First-principles data

formula; space group; system; theory; cell volume per atom [A^3/atom]; experiment
spinel CuAl₅S₈; -; -; r2SCAN; 17.6; -
ScPdCu3Ni; R3m; -; PET-OMat-S (machine-learned potential); 13.5; -
Au₄Tl₂Si; C2/m; -; r2SCAN; 22.6; -
Ir₄CoAl₅; P4/mmm; +2.4% isotropic strain within the (001) plane; r2SCAN; 13.4; -
Rb2SCl4IBr; I4mm; -; MACE-MPA-0 (machine-learned potential); 33.6; -
SrMg₂N₂; P3̄m1; -; r2SCAN; 14.3; -
Ti₃Sb; I4/mcm; -; r2SCAN; 18.2; Ti3Sb (Pm-3n): volume = 17.76 Å³/atom (diffraction)
Al₂Cu; Pmmm; -; optB86b-vdW; 14.6; Al2Cu (I4/mcm): volume = 14.96 Å³/atom (diffraction)
Ba₂MgZn₄Ga₃; P4̄m2; -; r2SCAN; 22.7; -
CuAl(S₀.₂₅Se₀.₇₅)₂; I4̄2d; substitutionally disordered alloy; r2SCAN; 20.8; -
Sc3BiSe4Te2; Cm; -; rVV10; 28.0; -
Cu3SiO4; P4/n; -; r²SCAN+U; 12.0; -